Computed values

compound & symmetry & system & functional & remark & result & experimental value \\
\hline
Co$_{2}$Yb$_{2}$SiC & Immm & - & DFT-r2SCAN & - & Fermi-level DOS including spin-orbit effects 1.74 per eV per atom & - \\
NbAu$_{3}$Te$_{2}$Se$_{2}$ & Cmm2 & - & r2SCAN with spin–orbit coupling & The undoped crystal's own electrons and holes change the coefficient by 10 μV/K or more up to 10¹⁸ per cm³ at 900 K, and the second set's often at heavier doping and lower temperature too. Those values hang on the gap, and on giving electrons and holes the same relaxation time. r2SCAN usually makes a gap too narrow. HSE06 gives these bands a gap of 1.46 eV & thermopower S (undoped, a direction, 600 K) 516 μV/K; thermopower S (undoped, a direction, 900 K) 429 μV/K; intrinsic b-axis thermopower at 600 K 534 μV/K; intrinsic b-axis thermopower at 900 K 468 μV/K; undoped thermopower at 600 K with ∇T along c 303 μV/K; undoped thermopower at 900 K with ∇T along c 318 μV/K & - \\
PtCs$_{2}$F$_{6}$ & Fm$\bar{3}$m & on the lattice of Cs2NiF6 & DFT-PBEsol & doubtful; without LO-TO splitting & ω$_{max}$(Γ) 576 1/cm & unstrained PtCs2F6 (P-3m1): highest zone-centre phonon 590.7 cm⁻¹ (low-temperature Raman) \\
SmSr$_{2}$SbO$_{6}$ & P2$_{1}$/c & Si-for-Sb substitution & r2SCAN with HSE06 band edges & further charges may be stable & ZPL (e⁻ capture at q = 0) 4.00 eV; relaxation energy for electron capture in charge state 0 1.26 eV; average phonon energy ⟨ħω⟩ for electron trapping at a defect of charge 0 61 meV; lower bound on the Huang–Rhys factor S for electron capture in charge state 0 20.6; classical NMP barrier (e⁻ capture, initial charge state 0) 1.49 eV; emission peak energy for radiative electron capture in charge state 0 2.74 eV & - \\
Ta$_{3}$CrSr$_{4}$O$_{12}$ & Im$\bar{3}$m & - & r2SCAN+U & - & K$_{0}$ 190 GPa & - \\
GaZnTiZr & I$\bar{4}$m2 & - & PBEsol+DMFT & - & largest persistent d-electron local moment in the paramagnet 0.329 μ_B; largest instantaneous d-shell magnetic moment 1.683 μ_B; m*/m$_{band}$ 1.204 & - \\
cubic PtSn$_{2}$(111) on hexagonal NbN(10$\bar{1}$1) & - & - & r2SCAN+rVV10 & - & W$_{sep}$ 2.67 J/m2; shortest nearest-neighbour distance across the interface 2.74 Å; junction contact potential 0.638 eV & - \\
Cu3V2O8 & P21/c & - & DFT-r2SCAN & - & linear pressure coefficient of E$_{g}$ -3.9 meV/GPa; calculated slope of E$_{g}$ versus the natural logarithm of volume 0.22 eV; calculated derivative of the smallest direct gap with respect to ln V 0.48 eV; normalized volume derivative of the magnetic moment, (V/M)(dM/dV) 0.10; bulk modulus of elasticity 57.8 GPa & Cu3V2O8 (phase not stated): bulk modulus 52 GPa \\
Ni$_{3}$In$_{2}$As & R$\bar{3}$m & on the lattice of Mg2Ni3As & DFT-r2SCAN & - & electronic density of states near the Fermi level (within about 0.2 eV) 0.442 states/eV per atom & - \\
CoMnP & Pnma & single indium impurity atom & DFT-r2SCAN & it replaces P & ΔH$_{sol}$ at saturation 2.19 eV; relaxation volume ΔV$_{rel}$ 15.2 Å³ per solute atom & - \\
C$_{5}$H$_{9}$BCl$_{3}$CuNO$_{3}$ & Cc & - & r2SCAN+rVV10 & - & main component V$_{zz}$ of the EFG tensor at N 1.56 ×10²¹ V/m²; EFG asymmetry (N) 0.15; magnitude of e²qQ/h at the N site 0.772 MHz; highest-frequency N NQR line 0.608 MHz; main component V$_{zz}$ of the EFG tensor at Cu -13.3 ×10²¹ V/m²; EFG asymmetry (Cu) 0.04 & - \\
YTlGeBr$_{6}$ & P312 & - & r2SCAN+rVV10 & - & energy above the ground-state hull 29 meV/atom; energy of cohesion 3.52 eV/atom; ρ$_{calc}$ 4.50 g/cc; SOC-corrected formation energy -1.314 eV/atom & - \\
La$_{3}$N$_{2}$ & R$\bar{3}$m & - & r2SCAN+rVV10 & - & density of electronic states at ε$_{F}$ 0.61 per eV per atom & - \\
a-Ga–O (40 at.% Ga and 60 at.% O) & - & O interstitial & DFT-HSE06 & this method missed its lab check; a learned potential made the glass; often inside a band & standard deviation of the vertical -1 → -2 trap level above the valence band edge, taken over sites 0.18 eV & - \\
a-In$_{0.74}$W$_{0.15}$Sn$_{0.11}$O$_{1.78}$ & - & - & r2SCAN with HSE06's shift & a learned potential made the glass & calculated Tauc gap 2.985 eV; index of refraction (n) for 633 nm light 2.090 & - \\
Zn$_{2}$CdK$_{2}$Te$_{4}$ & C2/m & - & r2SCAN+rVV10 & - & calculated minimum vertical gap between the valence and conduction bands 1.26 eV; calculated SOC-corrected band gap 1.26 eV & - \\
PuLaTl$_{2}$Se$_{4}$ & P2/m & - & r2SCAN+rVV10 & - & energy above the ground-state hull 1 meV/atom; energy of cohesion 4.45 eV/atom; ρ$_{calc}$ 7.47 g/cc; SOC-corrected formation energy -1.471 eV/atom & - \\
La$_{4}$O$_{4}$SeS$_{2}$ & Amm2 & - & DFT-r2SCAN & - & occupation n_5d per La atom 1.3; DOS-weighted average of E − E$_{VBM}$ over occupied La 5d states -2.72 eV; occupation n_4f per La atom 0.2; DOS-weighted average of E − E$_{VBM}$ over occupied La 4f states -1.93 eV; occupation n_2p per O atom 4.7; DOS-weighted average of E − E$_{VBM}$ over occupied O 2p states -2.50 eV & - \\
α-UO$_{3}$ & P$\bar{3}$m1 & - & G0W0 with spin-orbit coupling & - & calculated E$_{g}$ 3.1 eV & UO3 (P-3m1): band gap 2.26 eV (film, UV-vis spectroscopy) \\
Sr3Co3N5 & P-1 & - & DFT-r2SCAN & - & elastic constant C$_{24}$ -6.5 GPa; elastic constant C$_{25}$ -3.4 GPa; elastic constant C$_{26}$ 12.9 GPa; elastic constant C$_{34}$ 2.7 GPa; elastic constant C$_{35}$ -16.9 GPa; elastic constant C$_{36}$ 3.8 GPa & - \\
TcMo$_{5}$SrK$_{9}$O$_{24}$ & P1 & start: r²SCAN & G₀W₀@r2SCAN & - & smallest direct quasiparticle gap from G0W0 on top of r2SCAN 6.11 eV; minimum direct gap minus fundamental gap from G0W0 on top of r2SCAN 0.01 eV & - \\
orthorhombic perovskite GaNdO$_{3}$ & - & - & r2SCANh & 4f moments left out & magnetic moment 0.0 μ_B/atom & - \\
ordered Ta$_{0.4}$Nb$_{0.6}$ & C2/m & - & DFT-r2SCAN & - & wavelength at the reflectance minimum 560 nm; dip reflectance 47 % & - \\
Mo2AlC & R3m & (10-11) surface, ending in Mo over C & DFT-r2SCAN & - & WF 3.6 eV & - \\